Calculated properties

| formula | space group | case | experimental value | functional | remark | result |
|---|---|---|---|---|---|---|
| KMn2Se3 | No. 12 | - | - | r²SCAN+rVV10 | - | net magnetization 0.0 μB per atom |
| KSe2Ti | No. 166 | - | - | r²SCAN | the magnetic order is undecided | maximum atomic magnetic moment μ_max 0.85 Bohr magnetons; net magnetization 0.00 T; absolute spin polarisation at the Fermi level 0.0 %; ferromagnetic stabilization energy relative to the lowest competing magnetic order -1 meV per magnetic atom |
| FeO5PRb2 | No. 9 | - | - | r²SCAN+U | - | computed electronic band gap 3.1 eV |
| Fe2HY | No. 12 | - | - | r²SCAN | - | ΔEf -0.1 eV per atom |
| La4Sb3 | I-43d | - | volume 31.89 Å³/atom (diffraction) | r²SCAN | - | V/N 33 Å³/atom |
| ScNbCo4 | F-43m | - | - | PBEsol | - | ρ 8.30 g/cm^3; density of states at the Fermi level 1.29 per eV per atom |
| RbIBr2 | R-3m | - | RbIBr2 (phase not stated): density 3.84 g/cm³ | rev-vdW-DF2 | - | ρ 4.23 g/cm^3; decomposition energy (negative if stable) -8 meV atom⁻¹ |
| LuHO | F-43m | - | - | r²SCAN | - | net magnetization 0.0 μB per atom |
| ZrTe | P-6m2 | +2.4% uniaxial strain along [0001], other dimensions held | - | r²SCAN+SOC | - | strain energy per atom 8.125 meV atom⁻¹; stress along the uniaxial loading direction (positive for tension) 4.409 GPa |
| BiSbTe3 | No. 160 | ultrathin sheet, 3-layer stack | - | PET-MAD-S 1.6+D3(BJ) (machine-learned potential) | - | cleaving energy 0.4 J m⁻² |
| NiP2Rb2 | No. 62 | - | - | r²SCAN | - | ρ 3.39 g/cm^3; decomposition energy (negative if stable) 91 meV atom⁻¹; cohesive energy 3.06 eV per atom |
| Be4CoNb | No. 191 | - | - | r²SCAN | - | net magnetization 0.1 μB per atom |
| Sb3Ti3V2 | No. 193 | - | - | PBEsol | - | ρ 7.30 g/cm^3; density of states at the Fermi level 1.12 per eV per atom |
| ZnO | F-43m | -2% biaxial strain in the (001) plane | unstrained ZnO (hexagonal (C6v), P63mc): electron mass 0.28 m_e (single crystal) | PBEsol | - | average electron effective mass 0.12 mₑ |
| LuNaPb | No. 194 | - | - | r²SCAN | - | ρ 8.68 g/cm^3; cohesive energy 3.03 eV per atom; density of states at the Fermi level 0.20 per eV per atom |
| bcc Rb | - | biaxial ε∥ = +1.6%, (111) plane | unstrained Rb (bcc, Im-3m): resistivity 12.5 μΩ cm (293.15 K), resistivity 13.1 μΩ cm (298 K) | PBEsol | - | phonon contribution to the basal-plane electrical resistivity at 300 K 16.03 μΩ cm; ρph(300 K) along c 14.79 μΩ cm; λe-ph 0.184; electron mean free path at 300 K 17.01 nm |